Computed values

| compound | symmetry | case | theory | result | experiment |
|---|---|---|---|---|---|
| Sr2LaZn2As4 | C2/m | - | r²SCAN+rVV10 | energy above the convex hull 44 meV/atom; cohesive energy 3.75 eV per atom; density of states at the Fermi level 0.26 per eV per atom; unrenormalised electronic heat capacity coefficient 5.49 mJ/(mol K²); mass density 5.58 g/cm^3 | - |
| Hf2Ir2CoNiAl2 | P-4m2 | - | PBEsol+DMFT | electronic heat capacity coefficient 21.280 mJ/(mol K²) | - |
| SrRh6Si3As | #187 | - | r2SCAN | energy above the convex hull 60 meV/atom; cohesive energy 5.48 eV per atom; density of states at the Fermi level 0.32 per eV per atom; unrenormalised electronic heat capacity coefficient 8.4 mJ/(mol K²); mass density 8.69 g/cm^3 | - |
| zircon-type praseodymium orthovanadate (PrVO4) | - | - | r2SCAN | constant-volume heat capacity (Cv, 50 K) 19.2 J/(mol K); constant-volume heat capacity (Cv, 100 K) 52.8 J/(mol K); constant-volume heat capacity (Cv, 200 K) 91.8 J/(mol K); constant-volume heat capacity (Cv, 298 K) 111.6 J/(mol K); constant-volume heat capacity (Cv, 600 K) 136.2 J/(mol K); constant-volume heat capacity (Cv, 1000 K) 144.6 J/(mol K) | - |
| Co2AuCu2In | #156 | 16 GPa | PBEsol+DMFT | electronic heat capacity coefficient 31.002 mJ/(mol K²) | - |
| Ba2SrCr2MoO9 | P63/mmc | - | a learned potential, quasi-harmonic to first order, at constant pressure, on a structure that the potential relaxed and DFT didn't | Cp at room temperature (MLIP) 298 J/(mol K) | - |
| lutetium niobate (LuNbO4) | #13 | - | r2SCAN | constant-volume heat capacity (Cv, 50 K) 17.4 J/(mol K); constant-volume heat capacity (Cv, 100 K) 47.4 J/(mol K); constant-volume heat capacity (Cv, 200 K) 90.0 J/(mol K); constant-volume heat capacity (Cv, 298 K) 113.4 J/(mol K); constant-volume heat capacity (Cv, 600 K) 138.0 J/(mol K); constant-volume heat capacity (Cv, 1000 K) 145.2 J/(mol K) | - |
| Ba2Pt8Ge | Amm2 | - | r2SCAN | energy above the convex hull 0.0 meV/atom; cohesive energy 5.52 eV per atom; density of states at the Fermi level 0.45 per eV per atom; unrenormalised electronic heat capacity coefficient 11.7 mJ/(mol K²); mass density 14.52 g/cm^3; formation energy with SOC -0.628 eV per atom | - |
| HfSH2 | #160 | - | PBEsol | entropy S at T = 298.15 K 56.88 J/(mol K) | - |
| SrRuGa | #129 | - | PBEsol+DMFT | electronic heat capacity coefficient 4.662 mJ/(mol K²) | - |
| SnBi3Sb4 | #38 | - | r²SCAN+rVV10 | cohesive energy 2.78 eV per atom; density of states at the Fermi level 0.42 per eV per atom; unrenormalised electronic heat capacity coefficient 7.84 mJ/(mol K²); mass density 8.00 g/cm^3; formation energy with SOC 0.036 eV per atom | - |
| LiTi3S6 | #164 | - | r²SCAN+rVV10 | energy above the convex hull 18 meV/atom; cohesive energy 5.06 eV per atom; density of states at the Fermi level 0.36 per eV per atom; unrenormalised electronic heat capacity coefficient 8.6 mJ/(mol K²); mass density 3.20 g/cm^3 | - |
| Ca2YAl | #99 | - | r2SCAN | energy above the convex hull 95 meV/atom; cohesive energy 3.11 eV per atom; density of states at the Fermi level 0.65 per eV per atom; unrenormalised electronic heat capacity coefficient 6.12 mJ/(mol K²); mass density 2.52 g/cm^3 | - |
| Mn3GeN | #140 | - | r2SCAN | energy above the convex hull 9 meV/atom; cohesive energy 4.06 eV per atom; density of states at the Fermi level 0.39 per eV per atom; unrenormalised electronic heat capacity coefficient 4.60 mJ/(mol K²); mass density 6.66 g/cm^3 | - |
| germanium (Ge) | - | - | r2SCAN | phonon contribution to the entropy (T = 50 K) 3.2 J/(mol K); phonon contribution to the entropy (T = 100 K) 10.0 J/(mol K); phonon contribution to the entropy (T = 200 K) 22.4 J/(mol K); phonon contribution to the entropy (T = 298 K) 31.2 J/(mol K); phonon contribution to the entropy (T = 600 K) 47.9 J/(mol K); phonon contribution to the entropy (T = 1000 K) 60.5 J/(mol K) | standard entropy = 31.09 J/(mol K) (298.15 K, evaluated compilation) |
| ThB2O5 | #15 | - | r2SCAN | constant-volume heat capacity (Cv, 50 K) 27.2 J/(mol K); constant-volume heat capacity (Cv, 100 K) 62.4 J/(mol K); constant-volume heat capacity (Cv, 200 K) 100.8 J/(mol K); constant-volume heat capacity (Cv, 298 K) 124.8 J/(mol K); constant-volume heat capacity (Cv, 600 K) 166.4 J/(mol K); constant-volume heat capacity (Cv, 1000 K) 184.8 J/(mol K) | - |